WC run on YZr2Rh3 (P4/mmm) (remark: doubtful) finished: density of states within about 0.2 eV of the Fermi energy = 0.890 states/eV per atom
HSE06 hybrid DFT run on KCu3P3O8F6 (C2/c) finished: calculated bandgap energy = 4.27 eV
r2SCAN meta-GGA run on Mg2Pd9Sn (P4/mmm) finished: average interband ε₂ between 800 and 2500 nm = 50
r2SCAN meta-GGA run on Y6CrSi2S14 (P1), at 300 K finished: phonon frequency below which 50% of the heat is carried = 44 cm⁻¹, phonon frequency below which 90% of the heat is carried = 95 cm⁻¹
HSE06 hybrid DFT run on Hg2Cd6S7Se (P3m1), (11-20)-plane biaxial strain: +1% finished: lattice parameter a = 4.220 Å, cell parameter along the c axis = 27.62 Å, crystallographic density Dx = 5.434 g/cm3, mean nearest-neighbour distance = 2.570 Å, shortest center-to-vertex distance in the Cd coordination polyhedron = 2.561 Å, first-shell Cd bond distance (max.) = 2.627 Å
r2SCAN meta-GGA run on Ti5Ir6Ga (Immm) finished: product of resistivity and electron mean free path along the least favourable axis = 61.4 ×10⁻¹⁶ Ω m²
r2SCAN+rVV10 run on antimony telluroiodide (SbTeI) (C2/m) finished: mean energy of the filled tellurium 5p states measured from the valence band edge = -2.40 eV, I 5p PDOS per atom integrated over occupied states = 5.3, mean energy of the filled iodine 5p states measured from the valence band edge = -1.92 eV
r2SCAN with spin–orbit coupling run on BaGe2As2 (P4_2mc) (remark: The undoped crystal's own electrons and holes change the coefficient by 10 μV/K or more up to 10¹⁸ per cm³ at 600 K and up to 10¹⁹ at 900 K, and the second set's often at heavier doping and lower temperature too. Those values hang on the gap, and on giving electrons and holes the same relaxation time. r2SCAN usually makes a gap too narrow. HSE06 gives these bands a gap of 0.69 eV) finished: a-axis electrical conductivity per relaxation time σ/τ of the undoped material at 300 K = 0.00047 ×10¹⁸ per Ω m s, a-axis electrical conductivity per relaxation time σ/τ of the undoped material at 600 K = 0.079 ×10¹⁸ per Ω m s, a-axis electrical conductivity per relaxation time σ/τ of the undoped material at 900 K = 0.55 ×10¹⁸ per Ω m s, intrinsic electrical conductivity in the c direction divided by the relaxation time at 300 K = 0.00034 ×10¹⁸ per Ω m s, intrinsic electrical conductivity in the c direction divided by the relaxation time at 600 K = 0.055 ×10¹⁸ per Ω m s, intrinsic electrical conductivity in the c direction divided by the relaxation time at 900 K = 0.37 ×10¹⁸ per Ω m s
DFT (PBE) run on Cu2ZnSnSe4 (I-42m) finished: ΔEf = -0.39 eV atom⁻¹ [measured: Cu2ZnSnSe4 (I-4): formation enthalpy = -391.91 kJ/mol (298 K, calorimetry from elements)]
r2SCAN meta-GGA run on V2W6Al (C2/m) finished: plasma energy = 3.22 eV, rms electron group velocity at EF = 3.02 ×10⁵ m/s, ρλ = 15.4 ×10⁻¹⁶ Ω m², smallest intraband plasma frequency = 2.87 eV, highest plasma frequency ωp in any direction = 3.39 eV, ρ0λ along the best axis = 13.3 ×10⁻¹⁶ Ω m²
r2SCAN with spin–orbit coupling run on Sb2Se2S (R-3m), free carriers (electrons) (remark: The undoped crystal's own electrons and holes change the coefficient by 10 μV/K or more up to 10¹⁸ per cm³ at 300 K, up to 10¹⁹ at 600 K and up to 10¹⁹ at 900 K, and the second set's often at heavier doping and lower temperature too. Those values, of which some even have their sign reversed, hang on the gap, and on giving electrons and holes the same relaxation time. r2SCAN usually makes a gap too narrow. HSE06 gives these bands a gap of 0.18 eV) finished: (PF/τ)_max (300 K, abs(S) ≥ 100 μV/K) = 1.3 ×10¹⁰ W/(m K² s)
r2SCAN with spin–orbit coupling run on eta-carbide W4Co2C finished: cobalt orbital moment m_orb for S ∥ a = 0.059 Bohr magnetons
r2SCAN meta-GGA run on BaIr2Ga2 (Fddd) finished: dNN(Ir–Ga) = 2.43 Å, dNN(Ba–Ga) = 3.42 Å
LAK run on lanthanum oxybromide (LaOBr) (P4/nmm) finished: calculated Eg (direct) = 4.551 eV [measured: band gap = 5.35 eV (powder, diffuse reflectance)]
r2SCAN meta-GGA run on Al4GeSiO10 (Amm2), Vac_Al[0] defect (site 1 of 2), 48 atoms per supercell, pure elements as reference finished: formation enthalpy = 13.01 eV
MACE-MPA-0 (machine-learned potential) run on PbAl2Si2O8 (P-3) (remark: without LO-TO splitting) finished: highest phonon wavenumber at q = 0 (without LO–TO splitting) = 1132 cm⁻¹
r2SCAN+U run on Ca3Mo2O7 (Cc), at 600 K finished: phononic part of the thermal conductivity = 2.9 W/m-K, κL (isotopically pure) = 2.9 W/m-K, lattice thermal conductivity at a crystallite size of 100 nm = 2.4 W/m-K, lattice thermal diffusivity αL = 0.93 mm²/s, heat capacity at constant volume (Cv) = 3.06 MJ/(m³ K), heat-capacity-weighted anharmonic phonon linewidth as a percentage of frequency = 4.2
vdW-DF3-opt1 run on Ca3GaO (Pm-3m) finished: mean atomic volume = 21.0 Å^3/atom
r2SCAN+rVV10 run on CuCoAuSe3 (P2_1/c) (remark: the magnetic order is undecided) finished: net magnetic moment μ = 0.00 Bohr magnetons per atom
r2SCAN+U run on CsK2CrO4 (I-42m) finished: shear modulus of elasticity = 10 GPa, Young's modulus (Y) = 28 GPa
r2SCAN+rVV10 run on P63mc AlN(10-10) on P63/mmc Co(10-11) (remark: this method missed its lab check) finished: bulk static εr of the film material along the surface normal = 7.74, optical dielectric constant of the film's bulk crystal along the film normal = 4.19
HSE06 hybrid DFT run on MgB2SeS3 (Cm), +2.25% biaxial strain in the (100) plane finished: lowest zone-centre optic mode frequency (negative when imaginary) = 101.7 cm⁻¹
r2SCAN meta-GGA run on V5Mo2Cr2 (P-1) finished: PDOS(EF) of vanadium 3d orbitals per eV per atom of V = 1.15, PDOS(EF) of molybdenum 4d orbitals per eV per atom of Mo = 0.43, PDOS(EF) of chromium 3d orbitals per eV per atom of Cr = 0.76
r2SCAN+rVV10 with HSE06 band edges run on Fm-3m Rh(110) on I-42d CuAlS2(101), fit 2 (remark: this method failed a lab check: a barrier's change between two metals on one substrate) finished: barrier height ΦBn = 2.07 eV, barrier height ΦBp = 1.07 eV
r2SCAN meta-GGA run on SrIrF6 (C2/m) finished: effective density of states in the valence band at 300 K = 6.3e+20 per cm³, spacing between the uppermost valence band and the next one of like spin = 0.01 eV, energy distance to the opposite-spin VBM = 0.25 eV
r2SCAN meta-GGA run on Ca2CdP2 (Cmc21) finished: centroid of the Ca-projected phonon DOS = 169 cm⁻¹, centroid of the Cd-projected phonon DOS = 107 cm⁻¹, centroid of the P-projected phonon DOS = 230 cm⁻¹
r2SCAN+rVV10 run on thallium antimonide (TlSb) (C2/m) finished: shortest Sb–Sb bond length = 2.90 Å, dNN(Tl–Sb) = 3.34 Å
an optimally tuned hybrid (PBE-based, with a spin-orbit correction) run on Ag2GaAlS4 (I-4) finished: min. direct gap minus Eg (optimally tuned hybrid DFT) = 0.00 eV
r2SCAN+U run on Ni2TiSiO6 (P-1) finished: calculated bandgap energy = 3.10 eV
HSE06 hybrid DFT run on Ag3SiF7 (Cm), (010) surface plane, Ag termination above 2 F, from the bulk band edges finished: surface EA = 5.57 eV
r2SCAN+U run on MgMn2SnO6 (R3) finished: electron effective mass in the ab plane = 1.8 m_0, me*[001] = 1.1 m_0
HSE06 hybrid DFT run on BaMn2Si2O7 (C2/c), (001) surface plane, MnO termination above O, from the bulk band edges finished: surface ionisation energy = 5.50 eV